Calculated properties

Within rev-vdW-DF2, Nb2Re2Se5Te3 (P3m1) (on the lattice of Pt2Re2Se5Te3) is found to have a magnetic moment of 0.0 μB per atom.

Within DFT-r2SCAN, rhombohedral InIrMg₂O₆ (No. 146) (remark: not the ground state) is found to have a lattice constant a of 5.218 Å and a lattice constant c of 14.02 Å.

monoclinic Ga₂Ba₆I₃Br (No. 12) was studied in r2SCAN+rVV10, where its states at Fermi level with spin-orbit coupling equals 0.39 per eV per atom.

Within DFT-r2SCAN, Ti3Fe5RuSi2Ge (Cm) is found to have a bulk modulus of 245 GPa.

Within r2SCAN with HSE06 band edges, Si vacancy in BaHfSi3O9 (P-6c2) (in the growth that favours it most) is found to have a formation energy with Fermi level at valence band top (charge -4) of 19.51 eV.

a P6₃mc CdBr₂ (0001) [4H polytype]/R-3c Al₂O₃ (0001) junction was studied in r2SCAN+rVV10, where its work of separation equals 0.325 J/m², its shortest distance across equals 2.64 Å and its interface dipole equals -0.544 eV.

Within DFT-r2SCAN, monoclinic Al₃Ni₂Y₂ (No. 12) is found to have a theoretical band gap of 0.0 eV.

The (100) surface plane of L21 InAu₂Th (outermost layer ThIn, subsurface 2 Au and, on the other side, outermost layer 2 Au, subsurface ThIn) was studied in DFT-r2SCAN, where its mean surface energy equals 1.23 J/m² and its mean tensile surface stress averaged over directions equals 1.0 N/m.

Within DFT-HSE06, monoclinic CdAg₂SiTeSe₃ (No. 8) is found to have a theoretical least direct gap of 1.26 eV.

Within r2SCAN with HSE06 band edges, S on P's site in LiBeP (P4/nmm) (in the growth that favours it most) is found to have a formation energy with Fermi level at valence band top (charge +1) of 0.04 eV, a formation energy with Fermi level at valence band top (charge 0) of 1.79 eV and a formation energy with Fermi level at valence band top (charge -1) of 4.23 eV.

orthorhombic AlDyGe (No. 63) was studied in DFT-r2SCAN, where its unscreened plasma energy of free electrons equals 4.22 eV, its least unscreened plasma energy over polarisations equals 3.37 eV, its lowest plasmon equals 15.61 eV, its sunlight absorbed by an opaque piece equals 45 %, its daylight through a 10 nm film equals 21 % and its width of hyperbolic range equals 0.00 eV.

tetragonal BiAgSr (No. 109) (at 4 GPa) was studied in DFT-r2SCAN, where its volume equals 29 Å³ per atom. Measurements on BiAgSr (P63/mmc) at ambient pressure find a volume of 29.10 Å³/atom (diffraction).

triclinic CsC₄O₃N₂H₄I (No. 2) was studied in DFT-r2SCAN, where its shear modulus equals 5.8 GPa, its Young's modulus equals 15.1 GPa, its Poisson ratio equals 0.29, its density equals 2.71 g/cm³, its hydrostatic bulk modulus equals 11.0 GPa and its universal anisotropy index equals 1.8.

Within DFT-r2SCAN, hexagonal Ga₃AuNb₂ (No. 194) is found to have a nearest neighbours (Ga–Ga) of 2.47 Å, a nearest neighbours (Au–Ga) of 2.58 Å and a nearest neighbours (Nb–Nb) of 2.87 Å.

Oᵢ in monoclinic W₃ZrFr₂O₁₂ (No. 5) was studied in r2SCAN with HSE06 band edges, where its emission width at 300 K (electron capture at charge +1) equals 0.79 eV.

Within r2SCAN+rVV10, melt-quenched amorphous HfO₂–La₂O₃–SiO₂ (45.5 mol% HfO₂, 19.8 mol% La₂O₃, 34.7 mol% SiO₂) (remark: a learned potential made the glass) is found to have a harmonic heat capacity (500 K) of 0.408 J/(g K) and a harmonic heat capacity (600 K) of 0.424 J/(g K).

tetragonal Al₂RbKO₄ (No. 82) was studied in MACE-MPA-0 (machine-learned potential), where its shear modulus (Hill average) equals 31.33 GPa, its Young's modulus (Hill average) equals 81.60 GPa, its highest zone-centre vibration of the computed cell equals 835.5 cm⁻¹, its energy of mixing from RbAlO2 and KAlO2 in the I-42d structure equals 3.639 meV/atom, its Poisson's ratio (Hill average) equals 0.302 and its longitudinal speed of sound in a polycrystal equals 5.854 km/s.

cubic Al₃Ca (No. 221) was studied in DFT-r2SCAN, where its bulk modulus equals 61 GPa.

Within DFT-r2SCAN, Mn2P (Pnma) is found to have a site moments (P) of -0.12 μB.

Sr3TaP3O (Pnma) was studied in DFT-HSE06, where its theoretical least direct gap equals 2.01 eV, its theoretical band gap with spin-orbit coupling equals 1.98 eV and its theoretical least direct gap with spin-orbit coupling equals 2.01 eV.

orthorhombic TiGeO₄ (No. 65) was studied in rigid-ion Morse (force field), where its shear modulus (Hill average) equals 146.4 GPa, its Young's modulus (Hill average) equals 368.2 GPa, its Poisson's ratio (Hill average) equals 0.257, its longitudinal speed of sound in a polycrystal equals 9.331 km/s, its transverse speed of sound in a polycrystal equals 5.335 km/s and its elastic Debye temperature equals 821.2 K.

Within DFT-r2SCAN, tetragonal AlZnPt₂ (No. 139) is found to have a states at the Fermi level of 0.20 per eV per atom.

orthorhombic ZnCd₂MgO₄ (No. 25) was studied in r2SCAN+D3(BJ), where its volume equals 14 Å³ per atom.

Within DFT-r2SCAN, tetragonal ZnIr₄La₂As₃ (No. 115) is found to have a field gradient Vzz (La) of 2.57 ×10²¹ V/m², a field gradient's asymmetry (La) of 0.37, a quadrupole coupling size (La) of 12.8 MHz, a highest NQR line (La) of 2.70 MHz and a field gradient's asymmetry (Zn) of 0.00.

trigonal magnesium orthogermanate (No. 164) was studied in rigid-ion Morse (force field), where its elastic constant C44 equals 53.79 GPa, its Poisson's ratio (Hill average) equals 0.307, its longitudinal speed of sound in a polycrystal equals 6.684 km/s, its transverse speed of sound in a polycrystal equals 3.529 km/s and its elastic Debye temperature equals 521.8 K. In the lab, Mg2GeO4 (Pnma) shows a transverse speed of sound of 4.22 km/s (polycrystal, 98.3% dense, 293 K, ultrasonic). In the lab, Mg2GeO4 (olivine structure, Pnma) shows a longitudinal speed of sound of 7.31 km/s (polycrystal, bulk density 4.038 g/cm3).

Within DFT-r2SCAN, rhombohedral iron (No. 166) is found to have a mean interband ε2 from 800 to 2500 nm of 25.

Within DFT-HSE06, orthorhombic TiHfN₂Br₂ (No. 25) is found to have a theoretical band gap of 2.1 eV.

Within DFT-r2SCAN, monoclinic TiBaGe₂O₇ (No. 5) (at 300 K) is found to have a cubic forces at classical thermal displacements percent of harmonic of 15, a four phonon percent of heat carrying phonons scattering of 9 and a tunnelling percent of conductivity of 12.

rhombohedral CoW₃P₆O₂₄ (No. 146) was studied in r2SCAN+U, where its energy above hull equals 17 meV/atom and its density equals 4.21 g/cm³.

Within DFT-r2SCAN, hexagonal CoCrGe (No. 194) is found to have a plasma frequency of 4.39 eV, a rms Fermi velocity of 3.48 ×10⁵ m/s, a resistivity times mean free path of 10.6 ×10⁻¹⁶ Ω m², a lowest plasma frequency of 4.09 eV, a highest plasma frequency of 4.53 eV and a resistivity times mean free path along best axis of 10.3 ×10⁻¹⁶ Ω m².

PbSrNBr (R3m) was studied in rev-vdW-DF2, where its electron effective mass equals 0.29 electron masses.

O(S) in orthorhombic germanium monosulfide (in the growth that favours it most) was studied in r2SCAN+rVV10 with HSE06 band edges, where its formation energy with Fermi level in mid gap equals 0.85 eV.